Simulation summary

crystal; space group; case; experiment; method; remark; result
Pt2PdZnO6; Cmmm; -; -; PET-OMAD, quasi-harmonic to first order (on a structure that the potential relaxed and DFT didn't); -; "direction-averaged linear CTE at 300 K (MLIP) 6.5 ppm/°C; mean linear thermal expansion coefficient from 300 to 1000 K predicted by a machine-learning potential 8.0 ppm/°C; linear thermal expansion coefficient along the a axis at 300 K from a machine-learning potential 4.7 ppm/°C; αb (300 K, MLIP) 8.0 ppm/°C; αc (300 K, MLIP) 6.8 ppm/°C"
alpha-silicon nitride; P31c; under uniaxial strain of -2.4% in the [11-20] direction, other dimensions fixed; unstrained Si3N4 (P31c): optical gap = 5.6 eV (powder, diffuse reflectance edge); HSE06@PBE; -; computed bandgap energy 6.22 eV
TiSb2 (titanium diantimonide); I4/mcm; -; -; PBEsol with the coupling to phonons; -; electronic specific heat coefficient γ 1.40 mJ/(mol K²)
wurtzite zinc telluride; -; -; ZnTe (P63mc): band gap = 2.3 eV (nanostructure, micro-photoluminescence of single nanowires at room temperature); GW (G₀W₀@r2SCAN); -; computed bandgap energy 2.54 eV
NaCdSb; Pnma; -; -; r²SCAN; -; bulk elastic modulus 36 GPa
Mo2NbTi; P2/m; -; -; PBEsol; -; "VRH Poisson's ratio 0.373; longitudinal wave speed cL in a polycrystal 5.710 km s⁻¹; aggregate shear-wave velocity VS 2.565 km s⁻¹; Debye temperature from elastic constants 342.9 K"
Ga3BP4; P-43m; -; -; PBEsol; doubtful; "orientationally averaged electronic relative permittivity εr,∞ 11.16; lattice thermal conductivity at 300 K, averaged over x, y and z 46.85 W m-1 K-1; directionally averaged lattice thermal conductivity at 300 K without isotope scattering 49.68 W m-1 K-1; direction-averaged n(0) 3.341"
beryllium-doped GaAs with a dopant concentration of 10^19.65 cm⁻³, grown at 850 °C with anion share 0.5 and a hydrogen partial pressure of 10^0 bar; -; -; -; r2SCAN; in holes, at the solubility limit; log10 of the doping limit in cm⁻³ 20.64
CuSrI3; I-4m2; -; -; HSE06; -; computed bandgap energy 2.30 eV
VSnCuS4; Imma; -; -; r²SCAN; -; formation energy per atom -0.77 eV atom⁻¹
CsAlO2 (cesium aluminate); Fd-3m; -; -; HSE06; -; computed bandgap energy 6.22 eV
tetragonal lanthanum dicarbide; -; -; density = 5290 kg/m³ (CaC2 type); r²SCAN; -; "density 5.26 g/cm3; energy relative to competing phases -16 meV/atom; E_coh per atom 6.71 eV atom⁻¹; total density of states (TDOS) at EF 0.33 per eV per atom"
Li2TaSbN4; C2/m; -; -; HSE06; -; computed bandgap energy 1.80 eV
Tc2BiNaO6; Pmc21; -; -; r²SCAN; -; atomic volume 11.9 Å3/atom
α-tin selenide; Pnma; ultrathin sheet, 3-layer slab; -; rev-vdW-DF2; -; cleavage energy Ecl 0.47 J m⁻²
BiTlO2; Pmma; -; -; r2SCAN+rVV10; -; "density 9.25 g/cm3; E_coh per atom 3.73 eV atom⁻¹"
As2S3; Cc; -; As2S3 (phase not stated): smallest direct gap = 2.9 eV (single crystal, optical absorption and reflectivity); vdW-DF-cx; -; computed Eg (direct) 1.16 eV
La2MnAl; Fm-3m; -; -; r²SCAN; -; magnetic moment per atom 0.00 μB/atom
GeSi3; P3m1; -1% uniaxial strain along [0001]; -; SCAN; -; average electron effective mass 0.28 mₑ
CaLaNiO4; I4mm; -; -; r2SCAN+U; -; "density 5.78 g/cm3; energy relative to competing phases 38 meV/atom; total density of states (TDOS) at EF 0.12 per eV per atom"
Tl2TmNa; Fm-3m; -; -; r²SCAN; -; "density 9.76 g/cm3; energy relative to competing phases 28 meV/atom; total density of states (TDOS) at EF 0.23 per eV per atom"
BaHgTeS; Cmc21; -; -; vdW-DF-cx; -; formation energy per atom -1.15 eV atom⁻¹
ScLa3As5; P63/mcm; -; -; PBE; -; "density 6.42 g/cm3; energy relative to competing phases 58 meV/atom; E_coh per atom 4.82 eV atom⁻¹; total density of states (TDOS) at EF 0.29 per eV per atom"
CaCN2 (calcium cyanamide); R-3m; P = 8 GPa; -; PBE; -; harmonic average of the effective mass of holes over crystal directions 0.787 mₑ
strontiofluorite (strontium fluoride); -; P = 3 GPa; "SrF2 (cubic, Fm-3m) at ambient pressure: Debye temperature = 378 K (single crystal); SrF2 (fluorite, Fm-3m) at ambient pressure: Poisson's ratio = 0.289 (300 K, Hill average of single-crystal constants, ultrasonic pulse), longitudinal speed of sound = 5.248 km/s (295 K, Hill average of single-crystal constants, ultrasonic pulse), transverse speed of sound = 2.844 km/s (300 K, Hill average of single-crystal constants, ultrasonic pulse)"; PBEsol; -; "VRH Poisson's ratio 0.316; longitudinal wave speed cL in a polycrystal 5.462 km s⁻¹; aggregate shear-wave velocity VS 2.836 km s⁻¹; Debye temperature from elastic constants 380.5 K"
AuRbI3; C2/m; -; volume = 40.85 Å³/atom (295 K, diffraction); r²SCAN; -; atomic volume 42.1 Å3/atom
AsTeI; P3m1; -; -; HSE06; -; computed bandgap energy 1.38 eV
GeSi4; R-3m; -; -; HSE06; -; computed Eg^dir 2.020 eV
TaCsSe3; Cmc21; -; -; r2SCAN+rVV10; -; "density 6.05 g/cm3; E_coh per atom 4.62 eV atom⁻¹"
Ca2HgTe; Cmcm; -; -; r²SCAN; -; atomic volume 30.9 Å3/atom
NiSi (nickel monosilicide); I4/mcm; without spin polarization; NiSi (orthorhombic, Pnma): density = 5.97 g/cm³ (calculated from X-ray lattice constants); r²SCAN; -; "density 4.50 g/cm3; E_coh per atom 4.86 eV atom⁻¹; total density of states (TDOS) at EF 0.27 per eV per atom"
KLiWO4; P63; -; -; PBE; -; "density 3.74 g/cm3; energy relative to competing phases -23 meV/atom; E_coh per atom 5.60 eV atom⁻¹"